First-principles data

[r2SCAN] tetragonal RhGa3 (P4_2/mnm): mean atomic volume = 17.3 Å3/atom; vs measured: RhGa3 (Cmc21): volume = 15.56 Å³/atom (diffraction)
[r2SCAN] orthorhombic TaBe(1 1 1) surface (Cmcm): surface energy γ = 2.96 J/m^2
[r2SCAN] tetragonal Ca2LaAlO (P4/mmm) (remark: metallic, and in good metals electrons carry most of the heat): B/G = 1.37, longitudinal wave speed cL = 5.71 km s⁻¹, shear sound velocity = 3.47 km s⁻¹, mean acoustic wave velocity = 3.84 km s⁻¹, Debye temperature θD = 398 K, lower limit of lattice thermal conductivity = 0.86 W/m·K
[r2SCAN] monoclinic Sc4N (C2/c): bulk modulus B0 = 77 GPa
[r2SCAN] raspite (PWO), evaluated at temperature T = 600 K: 50% thermal conductivity accumulation frequency = 39 cm-1, 90% thermal conductivity accumulation frequency = 456 cm-1
[r2SCAN] tetragonal MgPd4Cu3 (P4/mmm): bulk modulus B0 = 153 GPa
[r²SCAN+rVV10] trigonal SnSb4Se7 (P-3m1), 121Sb Mössbauer effect: mean isomer shift δ with respect to InSb = -7.25 mm/s
[r2SCAN] Sc4PSe3 (Cmmm): elastic constant C11 = 157 GPa, elastic constant C12 = 33.7 GPa, elastic constant C13 = 76.2 GPa, elastic constant C22 = 194 GPa, elastic constant C23 = 34.3 GPa, elastic constant C33 = 159 GPa
[r2SCAN] orthorhombic CaAu2Al (Pnma): net spin moment = 0.00 μ_B/atom
[r2SCAN] tetragonal Zr5Mn4Ir (P4/mmm): average QTAIM atomic volume of Zr = 16.9 Å^3, average QTAIM atomic volume of Mn = 19.7 Å^3, average QTAIM atomic volume of Ir = 22.9 Å^3
[r2SCAN] trigonal TbAl2Ge2 (P-3m1): imaginary part of the interband dielectric function at 0.5 eV = 8.0, imaginary part of the interband dielectric function at 0.75 eV = 16, imaginary part of the interband dielectric function at 1 eV = 24, imaginary part of the interband dielectric function at 1.25 eV = 14, imaginary part of the interband dielectric function at 1.5 eV = 13, imaginary part of the interband dielectric function at 2 eV = 14
[PBEsol] FeS (P-6m2), at 12 GPa (remark: not the ground state): density of states within about 0.2 eV of the Fermi energy = 0.961 states/eV per atom, Fermi velocity averaged over the Fermi surface = 2.569 10⁵ m/s, spin polarisation near the Fermi level = -46.62 %, highest spin magnetic moment among all atomic sites = 1.781 Bohr magnetons, magnetocrystalline anisotropy energy E_MCA (positive favors an easy axis) = 0.345 meV/atom, magnetocrystalline anisotropy constant K (K > 0 for an easy axis) = 4.710 MJ/m³; vs measured: FeS (NiAs type, P63/mmc) at ambient pressure: magnetic anisotropy constant = 0.01 MJ/m³; FeS (hexagonal) at ambient pressure: ordered moment = 4 μB (for Fe, neutron diffraction)